Formula; Space group; Case; Method; Result; experiment
In2AlAs3; Imm2, no. 44; -; revTPSS; calculated smallest direct gap 0.552 eV; -
2H-carborundum; P6_3mc, no. 186; initial structure: wurtzite; MEAM (force field); volume 10 Å³/atom; volume = 10.34 Å³/atom (diffraction)
Mo3B2; Cmmm, no. 65; -; r²SCAN; "density 9.02 g/cm³; cohesive energy 6.25 eV/atom; states at Fermi level 0.46 per eV per atom"; Mo3B2 (P4/mbm): density = 9.071 g/cm³ (X-ray density)
RhCuAl2; Fm-3m; -; LDA; "elastic constant C44 107.6 GPa; Poisson's ratio (Hill average) 0.361"; -
Li6SiSb; P4/mmm; -; linear response in PBEsol; electron-phonon coupling λ 0.32; -
ZnCdTe2; P-4m2, no. 115; -; PBEsol; "shear modulus (Hill average) 17.97 GPa; Young's modulus (Hill average) 47.67 GPa; highest zone-centre vibration of the computed cell 169.5 cm⁻¹; energy of mixing from CdTe and ZnTe in the F-43m structure 10.83 meV/atom; Poisson's ratio (Hill average) 0.327; longitudinal speed of sound in a polycrystal 3.466 km/s"; -
CaPbCu2Te3; Pnma, no. 62; -; r2SCAN+rVV10; volume 28 Å³/atom; -
CuAu-ordered GaAlN2; -; -1% (001) biaxial strain; r2SCAN+rVV10; calculated smallest direct gap 3.403 eV; -